Calculated properties

compound & symmetry & system & functional & remark & result & measured \\
\hline
Ir2TiHfLa & I-4m2 & - & r2SCAN meta-GGA & - & bulk modulus 139 GPa & - \\
Sn4CdSeTe4 & R3m & - & SevenNet-0 (machine-learned potential) & without LO-TO splitting & highest zone-center phonon 149 cm-1 & - \\
TiZnO3 & P-1 & V_O[0] center (4-fold site), 30-atom cell, from the pure elements & GGA-PBEsol & - & formation energy 4.59 eV & - \\
Y3GdO6 & C2 & - & r2SCAN meta-GGA & - & energy above hull 1 meV/atom; cohesive energy 7.18 eV/atom; density 5.71 g/cm³ & - \\
CoCrP (1 0 0) surface & Pnma & a half layer of Cr termination above Cr, Co and P & r2SCAN meta-GGA & - & work function 3.76 eV & - \\
KRbLaYTe4 & P2/m & +1.6% biaxial strain in the (001) plane & HSE06 hybrid DFT & without LO-TO splitting & highest zone-center phonon 160 cm-1 & - \\
AgBS2 & R3c & - & r2SCAN meta-GGA & signs depend on the cell's orientation & piezoelectric strain coefficient (d15) 5.2 pC/N; piezoelectric strain coefficient (d22) 4.1 pC/N; piezoelectric strain coefficient (d31) -2.9 pC/N; piezoelectric strain coefficient (d33) 10.0 pC/N & - \\
Cu2AgCsCl4 & I222 & - & r2SCAN+rVV10 shifted to the HSE06 gap & - & refractive index at long wavelengths 1.78; electronic permittivity 3.18; refractive index at 589 nm 1.82; birefringence at long wavelengths 0.030; birefringence at 589 nm 0.031; Abbe number 30 & - \\
Y3ZnC & Pnma & - & r2SCAN meta-GGA & - & unscreened plasma energy of free electrons 1.87 eV; least unscreened plasma energy over polarisations 1.38 eV; lowest plasmon 13.31 eV; sunlight absorbed by an opaque piece 53 %; daylight through a 10 nm film 30 %; width of hyperbolic range 0.00 eV & - \\
C13H10Br2N2O & C2/c & - & r2SCAN+rVV10 & - & energy above hull 281 meV/atom; cohesive energy 5.05 eV/atom; density 2.02 g/cm³ & - \\
Pd3Se2 & R32 & - & r2SCAN meta-GGA & - & density 8.38 g/cm³; energy above competing phases 17 meV/atom; cohesive energy 3.78 eV/atom; states at Fermi level 0.37 per eV per atom & - \\
Cs2PbCl6 (110) on top of CuCl (110) & - & - & r2SCAN+rVV10 & - & work of separation 0.435 J/m²; shortest distance across 2.22 Å; interface dipole 1.52 eV & - \\
AuBa6Se2I3 & C2/m & - & r2SCAN+rVV10 & - & mean Bader basin volume (Ba) 30.5 Å³; mean Bader basin volume (Au) 51.3 Å³; mean Bader basin volume (Se) 43.2 Å³; mean Bader basin volume (I) 53.0 Å³ & - \\
CdGeAsP (0 1 0) surface & Cc & CdAs termination above Ge & r2SCAN meta-GGA & - & tensile surface stress averaged over directions 0.8 N/m & - \\
B19 TiAu & Pmma & - & DFT-LDA & - & density of states within about 0.2 eV of the Fermi level 1.214 states/eV per atom; mean Fermi velocity 2.644 10⁵ m/s; spin polarisation near the Fermi level 2.00 %; largest spin moment on one atom 0.364 μB & ordered moment 0.15 μB (orthorhombic Pmma, for Ti, neutron diffraction) \\
m-ZrO2 & - & (Ca_Zr–Nb_Zr) defect complex & PBE0 & the host may rearrange around Ca_Zr–Nb_Zr(+1); the host may rearrange around Ca_Zr(0) & binding energy (positive if they attract) (Ca_Zr(0) + Nb_Zr(+1) → Ca_Zr–Nb_Zr(+1)) 0.19 eV & - \\
Nb3SnS6 & P6_3/mcm & - & r2SCAN meta-GGA & - & formation energy -1.18 eV/atom & - \\
USr2Li3S6 & C2/m & - & r2SCAN meta-GGA & - & electron density of states mass 14 m_e; effective density of conduction states at 300 K 1.3e+21 per cm³; distance to the next conduction band of its spin 0.00 eV; hole density of states mass 24 m_e; effective density of valence states at 300 K 2.9e+21 per cm³; distance to the next valence band of its spin 0.53 eV & - \\
interface between Zn (0001) and LaScO3 (010) & - & - & r2SCAN+rVV10 & - & spacing 2.07 Å & - \\
Nb6HfBaK3Rb3O21 & P1 & - & r2SCAN meta-GGA & - & density 5.58 g/cm³ & - \\
TcAlY7Si7O28 & P1 & - & r2SCAN meta-GGA & - & calculated band gap 2.24 eV & - \\
Sr2NiPdIn4 & Amm2 & - & r2SCAN meta-GGA & - & shear modulus 27.7 GPa; Young's modulus 70.6 GPa; Poisson ratio 0.27; density 6.88 g/cm³; hydrostatic bulk modulus 48.4 GPa; universal anisotropy index 0.81 & - \\
K2NiN4O12 & Cc & - & r2SCAN+U & - & magnetic moment 0.11 μB/atom & - \\
Al5CuRh4 & P4/mmm & -2.4% biaxial strain in the (001) plane & GGA-PBEsol & doubtful & density of states within about 0.2 eV of the Fermi level 0.259 states/eV per atom & - \\